First-principles data

Formula	Space group	Case	Functional	Remark	Result	measured
NiGa2S4	P-3m1	at 600 K	r²SCAN+rVV10	-	κL along a in a single 100 nm grain 7.6 W/m-K; κL ∥ b (within one 100 nm grain) 7.6 W/m-K; c-axis lattice thermal conductivity of a single 100 nm grain 0.61 W/m-K	-
C16H19BrN2O2	P2_1	-	r²SCAN+rVV10	-	E_hull 199 meV atom⁻¹; E_coh 4.77 eV atom⁻¹; density 1.63 g cm⁻³	-
Cu6GeWSe8	P6_3mc	-	r²SCAN	-	calculated electronic band gap Eg with SOC included 0.61 eV	Cu6GeWSe8 (hexagonal): band gap 1.59 eV (polycrystal)
ScIn2AlN4	P2/m	-	HSE06	-	electron effective mass 0.19 m_0	-
MgPt	P4/mmm	-	r²SCAN	-	bulk modulus B0 138 GPa	-
Rh2(SeO3)3	P6_3/m	-	HSE06	-	calculated smallest valence-to-conduction band separation at the same k-point 3.40 eV; calculated electronic band gap Eg with SOC included 3.37 eV	-
Sc6SiAs2Se3	C2/m	-	r²SCAN	-	single-crystal elastic constant C44 79.2 GPa; single-crystal elastic constant C55 52.0 GPa; single-crystal elastic constant C66 48.6 GPa; single-crystal elastic constant C15 14.2 GPa; single-crystal elastic constant C25 -6.9 GPa; single-crystal elastic constant C35 -5.3 GPa	-
ScSiTe3	P-31m	-	r²SCAN+SOC	-	spin-orbit split-off energy 0.80 eV; spin-orbit-induced spin splitting in the valence band 0.00 meV; valence-band spin-splitting coefficient α 0.00 eV Å; CB spin splitting 0.00 meV; linear spin-splitting coefficient of the conduction band 0.00 eV Å	-
CuAl(SO4)2Cl·14H2O	P-1	-	r²SCAN+U+rVV10	-	main component Vzz of the EFG tensor at Cl -4.52 ×10²¹ V/m²; asymmetry parameter of the electric field gradient at Cl 0.79; abs(CQ) for Cl 8.93 MHz; Cl NQR frequency ν_NQR (highest line) 4.91 MHz	-
CoPdCu2In	P3m1	same cell size and shape as CoPdAu2In	mBEEF	-	net magnetization 0.4 μ_B/atom	-
nitratine (sodium nitrate)	-	-	TASK	-	calculated bandgap 4.3 eV	-
SiSe (silicon monoselenide)	Cmc2_1	-	r²SCAN	-	enthalpy of formation -0.3 eV atom⁻¹	-
ScFe4Al	F-43m	(100) surface, ending in 2 Fe over Al	r²SCAN	-	electron work function 3.7 eV	-
3R graphite (carbon)	-	P = 3 GPa	optPBE-vdW	-	V/N 8 A^3/atom	C (R-3m) at ambient pressure: volume 8.74 Å³/atom (diffraction)
a-Al2O3/crystalline Pd3Mo interface, with 7 interfacial O atoms per nm²	-	-	r²SCAN	a learned potential made the glass; this method failed its lab check	Φm,eff 5.841 eV	-
LiSbS2	C2/c	-	HSE06+SOC	-	intrinsic carrier concentration at 600 K 5.5e+15 cm^-3; intrinsic carrier concentration at 900 K 2e+17 cm^-3	-
Mg14NbCu	P-6m2	-	r²SCAN	-	first-neighbor distance r(Mg–Mg) 2.98 Å; closest Mg–Cu contact distance 2.99 Å; closest Mg–Nb contact distance 3.05 Å	-
V4FeGe3(100) surface	I4/mcm	9.4 Å thick film	r²SCAN	doubtful	net magnetization 0.5 μ_B/atom	-
Pr2Ni12P7	P-6	-	r²SCAN	-	5d-projected electron count per Pr site in the occupied bands 2.6; EF-referenced center of mass of the occupied Pr 5d partial DOS -3.44 eV; 3d-projected electron count per Ni site in the occupied bands 8.9; EF-referenced center of mass of the occupied Ni 3d partial DOS -2.33 eV; 3p-projected electron count per P site in the occupied bands 3.8; EF-referenced center of mass of the occupied P 3p partial DOS -5.15 eV	-
La4SbP2O	Cmcm	-	r²SCAN+rVV10	-	unscreened Drude plasma energy 2.08 eV; lowest of the three principal unscreened plasma energies 0.91 eV; ħω of the lowest plasmon 12.27 eV; solar absorptance αs (opaque) 68 %; visible light transmittance of a 10 nm film 47 %; hyperbolic bandwidth 0.00 eV	-
melt-quenched amorphous 68GeO2·22TiO2·10SiO2	-	-	r²SCAN+rVV10	a learned potential made the glass	density 3.443 g cm⁻³; tensile modulus 51.927 GPa; avg. CN of cations 4.205; average bond length d_avg 1.759 Å; per-atom formation energy -2.169 eV atom⁻¹	-
ordered Zr0.5Ti0.5N	P4/mmm	-	r²SCAN	-	DOS within ~0.2 eV of EF 0.420 states/eV per atom; mean Fermi speed 7.221 10⁵ m/s; direction-averaged ωp 7.754 eV; ωp (basal plane) 7.735 eV; c-axis unscreened plasma energy 7.793 eV; ρ × λ (directional average) 6.444 10⁻¹⁶ Ω m²	-
MgPd6Au5	Immm	-	r²SCAN	-	unscreened Drude plasma energy 5.09 eV; lowest of the three principal unscreened plasma energies 4.86 eV; plasmonic quality factor −ε1/ε2 at 633 nm 0.42; solar absorptance αs (opaque) 36 %; visible light transmittance of a 10 nm film 28 %; hyperbolic bandwidth 0.00 eV	-
Ba3HfTiSnO9	P3m1	-	MACE-MPA-0+D3(BJ) (machine-learned potential)	-	enthalpy of formation -3.1 eV atom⁻¹	-